Computed values

GaO₆Y₃ [R3]
functional: PET-OMAD-S (machine-learned potential)
mean linear thermal expansion coefficient at 300 K: 7.816 10⁻⁶/K
mean Grüneisen parameter at 300 K: 1.238
heat capacity at constant pressure at 300 K: 205.4 J/(mol K)
entropy at 298.15 K: 210.6 J/(mol K)
observed: GaO6Y3 (Cmc21): linear thermal expansion coefficient 10.7 10⁻⁶/K (polycrystal, 69.98% dense, 295 to 1273 K, dilatometry)

Hf2ZrN2 [R-3m]
functional: r2SCAN
isochoric heat capacity (50 K): 20.5 J/(mol K)
isochoric heat capacity (100 K): 52.0 J/(mol K)
isochoric heat capacity (200 K): 87.0 J/(mol K)
isochoric heat capacity (298 K): 103.5 J/(mol K)
isochoric heat capacity (600 K): 118.5 J/(mol K)
isochoric heat capacity (1000 K): 122.5 J/(mol K)